1. Ba2O(O2) [P4mm]: r2SCAN meta-GGA ε∞ 3.56, frequency of the lowest-lying optic mode at the zone centre 66 cm^-1, highest zone-centre vibrational frequency including the LO shift 922 cm^-1, average frequency of the IR-active modes 129 cm^-1
2. CsNi3S4 [P6/mmm]: DFT (PBE) average volume per atom 24.5 A^3/atom
3. Ba3Ho4O9 [No. 167]: r2SCAN meta-GGA formation energy from the elements -3.54 eV per atom
4. CsCl-type AuY: DFT (PBEsol) bulk elastic modulus 97 GPa
5. CdGaInTe4 [No. 82]: HSE06 hybrid DFT calculated Eg (direct) 1.33 eV, density ρ 5.59 g/cm3
6. Hg2MgS4Zn [No. 31]: HSE06 hybrid DFT calculated VBM–CBM gap 1.90 eV
7. SnSi4 [R-3m], -2.4% biaxial strain in the (10-10) plane: PET-OMat-S (machine-learned potential) average volume per atom 22.4 A^3/atom
8. AlLiRh2 [No. 225]: DFT (PBEsol) density ρ 7.95 g/cm3, DOS(EF) 0.66 per eV per atom
9. N12Na2Zn [No. 121]: r2SCAN meta-GGA average volume per atom 14.3 A^3/atom
10. BiMnSbTe4 [No. 160], 2D form, 1L: DFT-LDA formation energy from the elements -0.06 eV per atom
11. Li2Be2O3 [C2/m]: r2SCAN meta-GGA average volume per atom 8.0 A^3/atom
12. KO7SbZn4 [No. 186]: r2SCAN meta-GGA net spin moment 0.00 μ_B/atom
13. fluorite-type purple gold: rev-vdW-DF2 N(E) within ~0.2 eV of EF 0.305 states/eV per atom, Fermi-surface average of vF 10.88 10⁵ m/s, Drude ħω_p (rms average over x, y and z) 7.588 eV, ρ × λ (directional average) 10.22 10⁻¹⁶ Ω m²
14. K2SO4 [P63mc]: HSE06 hybrid DFT calculated Eg (direct) 6.44 eV, density ρ 2.35 g/cm3, formation energy ΔEcp relative to the most competing phases 31 meV atom⁻¹ [measured: K2SO4 (arcanite, Pnma): density 2.66 g/cm³]
15. TiW4(110) slab [No. 12], film thickness 8.4 Å: DFT (PBE) work function φ 4.37 eV
16. Cs3F6Tl [No. 225]: DFT (PBEsol) average volume per atom 23.8 A^3/atom [measured: Cs3F6Tl (I4/mmm): volume 22.22 Å³/atom (diffraction)]